Q: What does r2SCAN give for CaSc₃Pt₈ (space group R3m)?
A: The average interband ε₂ between 800 and 2500 nm is 39.

Task: estimate the HSE06 result for MnAlIrO₆ (space group P-31c).
Answer: magnitude of the largest Mn magnetic moment within atomic spheres 2.96 Bohr magnetons, magnitude of the largest Ir magnetic moment within atomic spheres 0.88 Bohr magnetons and magnitude of the largest O magnetic moment within atomic spheres 0.17 Bohr magnetons

Task: estimate the r2SCAN result for Ti3MnPd2Al3 (space group P-62m).
Answer: magnitude of C_Q(Mn) 8.25 MHz, highest Mn NQR frequency 2.48 MHz, V_zz(Pd) 1.84 ×10²¹ V/m², EFG asymmetry parameter η at the Pd site 0.00, magnitude of C_Q(Pd) 29.4 MHz and highest Pd NQR frequency 8.82 MHz

Q: What does r2SCAN+rVV10 give for C14H20BClFeOSn (space group P-1)?
A: The theoretical E_gap is 2.93 eV.

Task: estimate the r2SCAN result for Sc6Ni5Ir (space group Cmmm).
Answer: stiffness coefficient c44 56.1 GPa, stiffness coefficient c55 56.2 GPa and stiffness coefficient c66 43.4 GPa

Task: estimate the r2SCAN result for TiVCrMn (space group P4mm).
Answer: bare conduction-electron plasma energy E_p 4.35 eV, minimum principal-axis bare plasma energy ħω_p,min 3.60 eV, lowest plasmon energy 9.81 eV, α_s (opaque sample) 45 %, light transmittance τ_v of a 10 nm layer 25 % and width of the photon-energy range with hyperbolic dispersion 0.00 eV

Task: estimate the r2SCAN result for Fe₂SbSe₃ (space group Pm).
Answer: net magnetic moment μ 0.00 μ_B/atom

Task: estimate the r2SCAN result for PtAu3 (space group P-6m2).
Answer: shear modulus G 35.3 GPa, Young's modulus E 99.4 GPa, Poisson's ratio (μ) 0.41, ρ 19.3 g/cc, bulk modulus B 177 GPa and Ranganathan–Ostoja-Starzewski anisotropy index 1.4

Task: estimate the r2SCAN+rVV10 result for the (20-1) surface of Tl2Cu2Hf3Se8 (space group C2/m) (ending in Tl over Se).
Answer: directionally averaged tensile surface stress -0.1 N/m

Task: estimate the r2SCAN result for Li4Sr2PbSn (space group Pmm2).
Answer: average atomic basin volume of lithium from Bader analysis 4.3 Å³, average atomic basin volume of strontium from Bader analysis 24.5 Å³, average atomic basin volume of lead from Bader analysis 72.9 Å³ and average atomic basin volume of tin from Bader analysis 72.5 Å³

Task: estimate the r2SCAN + spin-orbit coupling result for electrons in CaPtSi (space group P213) (remark: The undoped crystal's own electrons and holes change the coefficient by 10 μV/K or more up to 10²¹ per cm³ at 300 K, up to 10²¹ at 600 K and up to 10²¹ at 900 K, and the second set's often at heavier doping and lower temperature too. Those values, of which some even have their sign reversed, hang on the overlap, and on giving electrons and holes the same relaxation time. HSE06 gives these bands no gap).
Answer: absolute Seebeck coefficient S(T = 300 K) at doping level N = 1e+18 cm⁻³ 8 μV/K, absolute Seebeck coefficient S(T = 300 K) at doping level N = 1e+19 cm⁻³ 8 μV/K, absolute Seebeck coefficient S(T = 300 K) at doping level N = 1e+20 cm⁻³ 8 μV/K and absolute Seebeck coefficient S(T = 300 K) at doping level N = 1e+21 cm⁻³ 8 μV/K

Task: estimate the r2SCAN result for Hf₂Pd₂Au(100) (space group Cmcm).
Answer: surface energy per unit area 1.90 J/m2

Q: What does r2SCAN give for YAu₂Ga₂ (space group I4/mmm)?
A: The imaginary dielectric function ε_2 (interband only) at 0.5 eV is 59, the imaginary dielectric function ε_2 (interband only) at 0.75 eV is 30, the imaginary dielectric function ε_2 (interband only) at 1 eV is 18, the imaginary dielectric function ε_2 (interband only) at 1.25 eV is 16, the imaginary dielectric function ε_2 (interband only) at 1.5 eV is 14 and the imaginary dielectric function ε_2 (interband only) at 2 eV is 15.

Q: What does HSE06 give for La₂TiTaN₅ (space group Cmc2₁)?
A: The theoretical min. direct gap is 1.36 eV, the theoretical band gap with SOC is 1.00 eV and the theoretical minimum direct band gap with spin-orbit coupling is 1.36 eV.

Task: estimate the PET-MAD-S 1.6 (machine-learned potential) result for Fr₂AsOClF₄ (space group I4mm).
Answer: highest phonon frequency at q = 0 for the cell used in the calculation 881.8 cm⁻¹

Task: estimate the r2SCAN result for NaBaAgGeS4 (space group I-4).
Answer: theoretical E_gap 2.02 eV

Task: estimate the r2SCAN+rVV10 result for YZrTe4 (space group P2/m) (remark: metallic, and in good metals electrons carry most of the heat).
Answer: bulk/shear modulus ratio 2.19, longitudinal wave speed c_L 2.77 km/s, transverse acoustic velocity 1.48 km/s, average acoustic velocity 1.65 km/s, θ_Debye 154 K and amorphous limit of the lattice thermal conductivity 0.31 W m-1 K-1

Q: What does r2SCAN + spin-orbit coupling give for Cu₃VTe₂S₂ (space group Cmm2) (remark: The undoped crystal's own electrons and holes change the coefficient by 10 μV/K or more up to 10¹⁸ per cm³ at 600 K and up to 10¹⁹ at 900 K, and the second set's often at heavier doping and lower temperature too. Those values hang on the gap, and on giving electrons and holes the same relaxation time. r2SCAN usually makes a gap too narrow)?
A: The S (undoped, 600 K) is 383 μV/K and the S (undoped, 900 K) is 301 μV/K.

Q: What does SevenNet-l3i5 (machine-learned potential) give for Ti2RuNiAl2 (space group P-6m2)?
A: The E_f is -0.61 eV/atom.

Q: What does r2SCAN give for V₃Ru (space group Cmcm)?
A: The stiffness coefficient c11 is 427 GPa, the stiffness coefficient c12 is 144 GPa, the stiffness coefficient c13 is 146 GPa, the stiffness coefficient c22 is 368 GPa, the stiffness coefficient c23 is 213 GPa and the stiffness coefficient c33 is 357 GPa.

Task: estimate the LDA result for SnSb4Se7 (space group P-3m1).
Answer: cell volume per atom 25.2 Å³/atom

Q: What does r2SCAN+rVV10 give for BiHgInS₄ (space group Imma)?
A: The energy offset between the first and second valence bands is 0.01 eV.

In experiments on SnO2 (P42/mnm), the band gap is 3.8 eV (rutile, powder, UV-vis-NIR diffuse reflectance).
Q: What does r2SCAN0 give for rutile tin dioxide (space group P4₂/mnm)?
A: The theoretical E_gap is 4.13 eV.

Q: What does r2SCAN+rVV10 give for RbSrCdCl₅ (space group C2/c)?
A: The electron band mass is 0.55 m0.